formula & symmetry & functional & remark & theoretical bandgap energy [eV] & observed \\
\hline
AlO$_6$Sc$_3$ & R3 & PW91 & - & 4.34 & - \\
BaH$_6$Pt & R-3m & DFT-HSE06 & - & 3.93 & - \\
BCuS$_3$Zn & Cc & HSEsol & - & 3.25 & - \\
orthorhombic Ge₂PtTb & Immm, no. 71 & DFT-PBE & 4f levels left out & 0.00 & - \\
vacancy-ordered double perovskite Cs2PdBr6 & Fm-3m & DFT-r2SCAN & - & 0.89 & band gap = 1.6 eV (indirect) \\
Al$_2$AsBP$_2$ & I-4m2 & DFT-PBE & - & 0.72 & - \\
SnS & Pnma & HSE06+D3 & - & 0.93 & band gap = 1.05 eV (alpha-SnS, orthorhombic Pnma) \\
GePdPt & I-4m2 & rVV10 & - & 0.00 & - \\
Zr3N3IF3 & P-1 & DFT-HSE06 & - & 1.49 & - \\
RbCaCl3 & R-3 & DD-r²SCANH with spin-orbit coupling & - & 9.02 & - \\
Cs$_2$F$_6$MnPd & Fm-3m & r²SCAN+rVV10 & - & 0.74 & - \\
LiTl2AlCl6 & Fm-3m & r²SCAN+rVV10 & - & 4.60 & - \\